{"formula": "Ag₂GeLaSi", "sg": "I4mm, No. 107", "xc": "DFT (PBEsol)", "lowest zone-center optical phonon frequency (negative if imaginary) [1/cm]": 82.06}
{"formula": "Lu2Ti2O7", "sg": "C2/m", "case": "-3% uniaxial strain along [001]", "xc": "DFT (PBEsol)", "lowest zone-center optical phonon frequency (negative if imaginary) [1/cm]": 100.4}
{"formula": "BaHN", "sg": "Pnma, No. 62", "xc": "DFT (PBEsol)", "lowest zone-center optical phonon frequency (negative if imaginary) [1/cm]": 39.42}
{"formula": "AlF₆La", "sg": "R-3, No. 148", "xc": "DFT (PBEsol)", "lowest zone-center optical phonon frequency (negative if imaginary) [1/cm]": 33.72, "mean clamped-ion dielectric constant": 2.013, "long-wavelength index of refraction (isotropic average)": 1.419, "optical anisotropy Δn (ne − no)": 0.001}
{"formula": "CdHgS₅Zn₃", "sg": "R3m, No. 160", "xc": "Stillinger-Weber (force field)", "lowest zone-center optical phonon frequency (negative if imaginary) [1/cm]": 39.01}
{"formula": "Mo₂S₂SeTe", "sg": "Cm, No. 8", "case": "biaxially strained by -2% in the (100) plane", "xc": "r2SCAN+D3(BJ)", "lowest zone-center optical phonon frequency (negative if imaginary) [1/cm]": 115.0}
{"formula": "GeO₄Ti", "sg": "I-4m2, No. 119", "case": "biaxially strained by -1.2% in the (110) plane", "xc": "SG4", "lowest zone-center optical phonon frequency (negative if imaginary) [1/cm]": 181.0, "mean clamped-ion dielectric constant": 5.295, "long-wavelength index of refraction (isotropic average)": 2.301}
{"formula": "CSi₃Sn₄", "sg": "P3m1, No. 156", "xc": "PET-OMAD-S (machine-learned potential)", "lowest zone-center optical phonon frequency (negative if imaginary) [1/cm]": 34.41}
{"formula": "InSn", "sg": "P4/mmm, No. 123", "case": "uniaxially strained by +1% along [100]", "xc": "r2SCAN meta-GGA", "remark": "doubtful: the k-mesh, or the interpolation on it, may be too coarse", "lowest zone-center optical phonon frequency (negative if imaginary) [1/cm]": -26.52}
{"formula": "Ga2O3", "sg": "Ia-3", "case": "at 4.5 GPa", "xc": "DFT (PBEsol)", "lowest zone-center optical phonon frequency (negative if imaginary) [1/cm]": 142.3, "mean clamped-ion dielectric constant": 4.259, "long-wavelength index of refraction (isotropic average)": 2.064, "optical anisotropy Δn (ne − no)": 0.000, "experiment": "Ga2O3 (C2/m) at ambient pressure: refractive index = 1.93; Ga2O3 (β, C2/m) at ambient pressure: electronic permittivity = 3.6"}
{"formula": "BiLi₂O₆Ta", "sg": "R3, No. 146", "case": "biaxially strained by +1.5% in the (0001) plane", "xc": "DFT (PBEsol)", "lowest zone-center optical phonon frequency (negative if imaginary) [1/cm]": 150.8, "mean clamped-ion dielectric constant": 6.184, "long-wavelength index of refraction (isotropic average)": 2.487, "optical anisotropy Δn (ne − no)": 0.096}
{"formula": "Ga2BP3", "sg": "Imm2", "xc": "PET-MAD-S 1.6 (machine-learned potential)", "lowest zone-center optical phonon frequency (negative if imaginary) [1/cm]": 114.6, "direction-averaged lattice contribution to the thermal conductivity at 300 K [W/m·K]": 46.10, "isotopically pure lattice thermal conductivity κ_pure at 300 K, averaged over x, y and z [W/m·K]": 49.01}
{"formula": "AlCa₂NbO₆", "sg": "I4/m, No. 87", "xc": "MACE-MPA-0 (machine-learned potential)", "lowest zone-center optical phonon frequency (negative if imaginary) [1/cm]": -120.8}
{"formula": "TlNbOBr4", "sg": "C2", "xc": "rVV10", "lowest zone-center optical phonon frequency (negative if imaginary) [1/cm]": 28.23}
{"formula": "CaCu₃Ge", "sg": "P4mm, No. 99", "xc": "PET-OMat-S (machine-learned potential)", "lowest zone-center optical phonon frequency (negative if imaginary) [1/cm]": 50.44}
{"formula": "Sc3Pt2Mg", "sg": "P4/mmm", "xc": "MACE-MPA-0 (machine-learned potential)", "lowest zone-center optical phonon frequency (negative if imaginary) [1/cm]": 59.20}
{"formula": "H₂I₄NaRb", "sg": "I222, No. 23", "xc": "r2SCAN meta-GGA", "lowest zone-center optical phonon frequency (negative if imaginary) [1/cm]": 27.22, "mean clamped-ion dielectric constant": 3.204, "long-wavelength index of refraction (isotropic average)": 1.790}
{"formula": "vanadium monophosphide (VP)", "sg": "I4₁md, No. 109", "case": "lattice parameters set to WP values", "xc": "BEEF-vdW", "lowest zone-center optical phonon frequency (negative if imaginary) [1/cm]": 194.8}
{"formula": "CuMg₂Sn", "sg": "F-43m, No. 216", "xc": "DFT (PBEsol)", "lowest zone-center optical phonon frequency (negative if imaginary) [1/cm]": 51.01}
{"formula": "K₂NaSb", "sg": "F-43m, No. 216", "xc": "MACE-MPA-0 (machine-learned potential)", "lowest zone-center optical phonon frequency (negative if imaginary) [1/cm]": 83.70}
{"formula": "SrMgZnSi2", "sg": "I-4m2", "xc": "HSE12s", "lowest zone-center optical phonon frequency (negative if imaginary) [1/cm]": 93.71}
{"formula": "Br₂GeI", "sg": "C2/m, No. 12", "case": "pressure: 4 GPa", "xc": "HSE06+D3", "lowest zone-center optical phonon frequency (negative if imaginary) [1/cm]": 29.50}
{"formula": "2H-tin(IV) sulfide", "case": "[1-100], [0001] shear strain component = +1.5%", "xc": "rev-vdW-DF2", "lowest zone-center optical phonon frequency (negative if imaginary) [1/cm]": 192.8, "direction-averaged lattice contribution to the thermal conductivity at 300 K [W/m·K]": 9.412, "κph(300 K) perpendicular to the c axis [W/m·K]": 13.07, "isotopically pure lattice thermal conductivity κ_pure at 300 K, averaged over x, y and z [W/m·K]": 9.593, "experiment": "SnS2 (P-3m1): thermal conductivity = 3.45 W/(m K) (nanostructure, 16 nm, in the basal plane, 295 K, microfabricated thermoelectric measurement platform)"}
{"formula": "O₆Pb₃Si", "sg": "R-3, No. 148", "xc": "r2SCAN meta-GGA", "lowest zone-center optical phonon frequency (negative if imaginary) [1/cm]": 78.80, "mean clamped-ion dielectric constant": 7.257, "long-wavelength index of refraction (isotropic average)": 2.694}